DFT results

InSeF (C2/m, monoclinic); r2SCAN+rVV10; electron effective mass parallel to the layers 0.25 mₑ; electron DOS effective mass 0.25 mₑ; NC (300 K) 3.1e+18 cm⁻³; ΔE to next CB 2.07 eV; mh 0.71 mₑ; intralayer hole effective mass 0.53 mₑ
NaY(IO₃)₄ (Cc, monoclinic); r2SCAN+rVV10; Y 4d orbital occupancy per atom 1.1; VBM-referenced center of mass of the occupied Y 4d partial DOS -3.39 eV; I 5p orbital occupancy per atom 2.2; VBM-referenced center of mass of the occupied I 5p partial DOS -5.08 eV; O 2p orbital occupancy per atom 4.9; VBM-referenced center of mass of the occupied O 2p partial DOS -2.32 eV
TiMo3 (Immm); DFT-r2SCAN; average volume per atom 15.6 Å³/atom
dipotassium ditelluride (Pbam, orthorhombic), under biaxial strain of -0.8% in the (001) plane; DFT-r2SCAN (remark: without LO-TO splitting); highest phonon wavenumber at q = 0 (without LO–TO splitting) 158 1/cm
lithium carbodiimide (I4/mmm, tetragonal), electron carriers; r2SCAN + SOC; (PF/τ)_max (300 K) 5.9 ×10¹⁰ W/(m K² s); (PF/τ)_max (600 K) 19 ×10¹⁰ W/(m K² s); (PF/τ)_max (900 K) 33 ×10¹⁰ W/(m K² s)
Ni₂TiS₄ (Cm, monoclinic); DFT-r2SCAN; average volume per atom 16.1 Å³/atom
tungsten tetraboride (P6₃/mmc, hexagonal); revTPSS; bulk modulus B0 311 GPa [measured: WB4 (hexagonal hP10, P63/mmc): bulk modulus = 262.5 GPa (single crystal, 295 K, single-crystal X-ray diffraction under pressure to 54 GPa)]
glassy Fe₅₃Co₃₁B₁₆; DFT-r2SCAN (remark: a learned potential made the glass); vibrational specific heat (harmonic, T = 100 K) 0.232 J/g·K; vibrational specific heat (harmonic, T = 150 K) 0.328 J/g·K; vibrational specific heat (harmonic, T = 200 K) 0.384 J/g·K; vibrational specific heat (harmonic, T = 250 K) 0.418 J/g·K; vibrational specific heat (harmonic, T = 300 K) 0.440 J/g·K; vibrational specific heat (harmonic, T = 400 K) 0.465 J/g·K
ditungsten trinitride (P3₁, trigonal); DFT-r2SCAN; free-carrier plasma frequency 0.68 eV; square root of the mean-square Fermi velocity 2.53 ×10⁵ m/s; ρλ 345 ×10⁻¹⁶ Ω m²; minimum plasma energy ħω_p 0.48 eV; maximum plasma frequency 0.76 eV; figure of merit ρλ along the optimal transport axis 312 ×10⁻¹⁶ Ω m²
lead bromide iodide (Pnma, orthorhombic), hydrogen interstitial (Hᵢ), at the defect's most favorable μ limit; r2SCAN+rVV10 with HSE06 band edges; formation energy E_f of the defect with charge +1 for a Fermi level at the top of the valence band 0.09 eV; formation energy E_f of the defect with charge 0 for a Fermi level at the top of the valence band 2.76 eV; formation energy E_f of the defect with charge -1 for a Fermi level at the top of the valence band 4.07 eV
Ag3Zr2F14 (P-1); DFT-r2SCAN; Ag-projected mean phonon frequency 151 1/cm; Zr-projected mean phonon frequency 243 1/cm; F-projected mean phonon frequency 272 1/cm
olivine-type Mg₂SiS₄, nickel dopant on a magnesium site (Ni_Mg), position 4a, x/a = 0, y/b = 0, z/c = 0; r2SCAN with HSE06 band edges; (+2/+1) charge transition level above the VBM 0.03 eV; (+2/+1) charge transition level below the CBM 4.00 eV; (+1/0) charge transition level above the VBM 0.75 eV; (+1/0) charge transition level below the CBM 3.28 eV; (0/-1) charge transition level above the VBM 3.24 eV; (0/-1) charge transition level below the CBM 0.78 eV
Ti₄GaSb (P4/mcc, tetragonal); DFT-r2SCAN; average volume per atom 17.9 Å³/atom
ZnCoSnO₄ (Imma, orthorhombic), temp. 300 K; r2SCAN+U; 50% thermal conductivity accumulation frequency at 100 nm grain size 87 1/cm; 90% thermal conductivity accumulation frequency at 100 nm grain size 237 1/cm
Bi₃InS₆ (Cmc2₁, orthorhombic), holes; r2SCAN + SOC (remark: The undoped crystal's own electrons and holes change the coefficient by 10 μV/K or more up to 10¹⁸ per cm³ at 900 K, and the second set's often at heavier doping and lower temperature too. Those values hang on the gap, and on giving electrons and holes the same relaxation time. r2SCAN usually makes a gap too narrow. HSE06 gives these bands a gap of 1.46 eV); thermopower at 600 K for a doping level of 1e+18 cm⁻³ 765 uV/K; thermopower at 600 K for a doping level of 1e+19 cm⁻³ 567 uV/K; thermopower at 600 K for a doping level of 1e+20 cm⁻³ 368 uV/K; thermopower at 600 K for a doping level of 1e+21 cm⁻³ 169 uV/K
ScVRu (Cmcm); DFT-r2SCAN; magnetic moment per atom 0.00 μB/atom
AuCrGeS3 (Cmcm); DFT-r2SCAN; hole eff. mass (c direction) 1.5 mₑ; hole effective mass along a 2.4 mₑ; b-axis hole effective mass 3.3 mₑ
K₅CuAs₂ (P6₃/mmc, hexagonal); r2SCAN+rVV10 and r2SCAN; Fröhlich coupling constant α for electrons 1.46; electron polaron binding energy 22 meV; electron polaron effective mass 0.33 mₑ; average LO phonon energy 15 meV
LaYScAlO₆ (P2₁, monoclinic); DFT-r2SCAN; calculated band gap Eg 5.02 eV
gadolinium iodate (P2₁/c, monoclinic); r2SCAN and HSE06; highest polar longitudinal optical phonon frequency 882 1/cm
C49 hafnium disilicide, (0 1 0) slab, Si-terminated, with Hf beneath; DFT-r2SCAN; work function φ 4.25 eV [measured: HfSi2 (Cmcm): work function = 4.51 eV (298 K)]
Ti₂NiP₅ (Pnma, orthorhombic); DFT-r2SCAN; density of states at the Fermi level 0.24 per eV per atom
TiAl3-type VPt₃, +1.5% [110] uniaxial strain; HSEsol; magnetic moment per atom 0.29 μB/atom [measured: unstrained VPt3 (I4/mmm): saturation moment per atom = 0.025 μB (4.2 K, high-field magnetization to 150 kOe)]
La₅YSe₆ (C2/m, monoclinic); r2SCAN+rVV10; unscreened free-carrier plasma energy ħω_p 5.01 eV; lowest plasmon excitation energy 11.52 eV; −ε′/ε″ (633 nm) 0.67; solar energy absorption of an opaque layer 41 %; luminous transmittance of a 10 nm thick film 70 %; spectral width of the indefinite-permittivity range 0.00 eV
Pb3GeSe4 (P4/mmm); DFT-PBEsol; calculated band gap Eg 0.00 eV
La4GeAsN (Cmcm); r2SCAN+rVV10; size of the As NMR quadrupolar coupling CQ 44.4 MHz; highest nuclear quadrupole resonance frequency of arsenic 23.3 MHz; Vzz at the N nucleus 3.76 ×10²¹ V/m²; asymmetry parameter η of the N EFG tensor 0.02; size of the N NMR quadrupolar coupling CQ 1.86 MHz; highest nuclear quadrupole resonance frequency of nitrogen 1.40 MHz
film of copper(I) sulfide (100) [P4₃2₁2] on AlInP₂(100) [P-4m2] [zincblende (110)]; r2SCAN+rVV10; ideal work of separation (W_sep) 0.90 J/m^2; smallest cross-interface atomic separation 2.27 Å; interfacial dipole energy -0.04 eV
PaNS (Pnma, orthorhombic), carbon dopant on a nitrogen site (C_N); the study of a defect (r2SCAN, along one configuration coordinate); RT width of the acceptor PL band 0.33 eV; defect Huang-Rhys factor S 8.9
Bi₂Ta₃Nb₃S₁₂ (P-62m, hexagonal), temperature: 300; Boltzmann equation in r2SCAN; mean relative phonon linewidth at 300 K (r2SCAN) 0.6 %; proportion of κL due to wave-like phonon tunnelling at 300 K (Boltzmann equation, r2SCAN) 2.36 %
NaLi2(CO3)2 (P-1); DFT-r2SCAN; formation energy per atom -1.73 eV/atom
SrSn2Bi (R-3m), (0001) surface; DFT-r2SCAN; surface energy σ 0.39 J/m^2
Ca2MnTe3 (Cmcm); r2SCAN+rVV10; average Bader charge of Ca 1.48 e; average Bader charge of Mn 0.84 e; average Bader charge of Te -1.27 e